Computed values

1. WC-type WN, neutral W vacancy, W-rich regime: r2SCAN unrelaxed formation energy -2.56 eV, change of net moment 0.0 μB
2. silver aluminum oxide AgAlO2 (Pna21): r2SCAN volume 12.7 Å³/atom; vs experiment: volume 12.73 Å³/atom (diffraction)
3. Cu1 In1 Se4 Si1 (I-4): r²SCAN+rVV10 electron mass (in the ab plane) 0.17 m_e, electron mass (along c) 0.41 m_e
4. Sc-Ru-Pt-Ga compound ScRuPtGa (F-43m): r2SCAN formation energy -0.86 eV/atom
5. gadolinium nickel oxide GdNiO3 (Pnma): r²SCAN+U hydrostatic bulk modulus 178 GPa
6. WSSe monolayer (Se side down)/Ru (10-11): r²SCAN+rVV10 unrelaxed work of separation 1.35 J/m², spacing 2.30 Å, work function of the contact 5.00 eV, change of vacuum level on adding the sheet -0.0561 eV
7. manganese scandium chromium oxide MnSc2CrO6 (P21/c): r²SCAN+U electrons per atom (filled shells, Cr 3d) 4.1, band centre from the valence band top (filled shells, Cr 3d) -2.35 eV, electrons per atom (filled shells, Mn 3d) 4.9, band centre from the valence band top (filled shells, Mn 3d) -3.86 eV, electrons per atom (filled shells, Sc 3d) 1.2, band centre from the valence band top (filled shells, Sc 3d) -3.72 eV
8. a-Nb0.78Ta0.15Ti0.07O2.465: r2SCAN (remark: a learned potential made the glass) static dielectric constant 23.2
9. strontium gold tin sulfide SrAu2SnS4 (I222), electrons: r²SCAN with spin–orbit coupling Seebeck coefficient at 900 K (doping 1e+18 per cm³) -529 μV/K, Seebeck coefficient at 900 K (doping 1e+19 per cm³) -342 μV/K, Seebeck coefficient at 900 K (doping 1e+20 per cm³) -165 μV/K, Seebeck coefficient at 900 K (doping 1e+21 per cm³) -68 μV/K
10. Ca-Mg-Ga-Al compound CaMgGa2Al2 (P-3m1): r2SCAN colour CIELAB (L*) 84, colour CIELAB (a*) 1, colour CIELAB (b*) -5, colour CIELAB (C*) 5
11. francium tin bromide FrSnBr3 (Pm-3m): r²SCAN+rVV10 energy above hull 0.0 meV/atom, density 4.99 g/cm³, formation energy with spin-orbit coupling -1.332 eV/atom
12. Na2Ca3Si6O16 (P-1): r2SCAN elastic constant (C24) -11.0 GPa, elastic constant (C25) -0.1 GPa, elastic constant (C26) 9.0 GPa, elastic constant (C34) -2.1 GPa, elastic constant (C35) 2.1 GPa, elastic constant (C36) -2.1 GPa
13. Im-3m Ra(100) on I41/a CaZnF4(001): r²SCAN+rVV10 with HSE06 band edges (remark: this method failed a lab check: a barrier's change between two metals on one substrate) electron barrier 0.62 eV, hole barrier 7.20 eV
14. Fe1 O1 S1 Sr1 (P21/m): r2SCAN electron density of states mass 1.4 m_e, effective density of conduction states at 300 K 4.2e+19 per cm³, distance to the next conduction band of its spin 0.15 eV, hole mass 8.0 m_e, hole density of states mass 16 m_e, effective density of valence states at 300 K 1.7e+21 per cm³
15. orthorhombic CaZrO3 (100)/tetragonal MgAs4 (100): r²SCAN+rVV10 with HSE06 band edges valence offset (film less substrate) -2.82 eV, conduction offset (film less substrate) 1.41 eV
16. Au(001) on Mg-ended KMgF3(001) (cubic perovskite structure): r²SCAN+rVV10 with HSE06 band edges electron barrier 5.05 eV
17. rubidium lead bromide RbPbBr3 (Cmcm): r²SCAN+rVV10 mean Bader charge (Rb) 0.85 e, mean Bader charge (Pb) 1.20 e, mean Bader charge (Br) -0.68 e
18. Se2 Si1 (P21/c), native Se interstitial: HSE06 transition level above valence band (-1/-2) 2.87 eV, transition level below conduction band (-1/-2) 0.22 eV
19. CaPd2Al3 (P6/mmm), (11-20) surface, ending in half a plane of Al over Al: r2SCAN work function 4.46 eV
20. C4 N1 V4 W1 (R-3m): r2SCAN density 8.133 g/cm³, mean distance to the nearest neighbour 2.079 Å, lattice constant a 2.957 Å, lattice constant c 36.38 Å, mean distance from the V site to its 6 nearest neighbours 2.081 Å
21. Sr-Ca-Ag compound Sr3CaAg (Cm): r2SCAN magnetisation 0.013 T, spin polarisation at Fermi level 1 %
22. Pd-In-Sn compound Pd9InSn2 (P4/mmm): r2SCAN plasma frequency 3.63 eV, rms Fermi velocity 3.74 ×10⁵ m/s, resistivity times mean free path 16.2 ×10⁻¹⁶ Ω m², lowest plasma frequency 3.32 eV, highest plasma frequency 3.78 eV, resistivity times mean free path along best axis 15.7 ×10⁻¹⁶ Ω m²
23. strontium bismuth oxide SrBi2O4 (C2/m), (100) in-plane biaxial strain of +1.5%, no out-of-plane cell relaxation: r²SCAN+D3(BJ) (remark: without LO-TO splitting) highest zone-center phonon frequency 681 cm-1
24. Be1 Cd1 P4 Si2 (I-4), Si vacancy, Wyckoff position 2b at (0, 0, 0.5): r²SCAN with HSE06 band edges zero phonon line (electron capture at charge +2) 1.37 eV, relaxation energy (electron capture at charge +2) 0.46 eV, mean phonon energy (electron capture at charge +2) 23 meV, classical barrier to nonradiative capture (electron capture at charge +2) 0.44 eV, emission peak if radiative (electron capture at charge +2) 0.90 eV, emission width at 300 K (electron capture at charge +2) 0.38 eV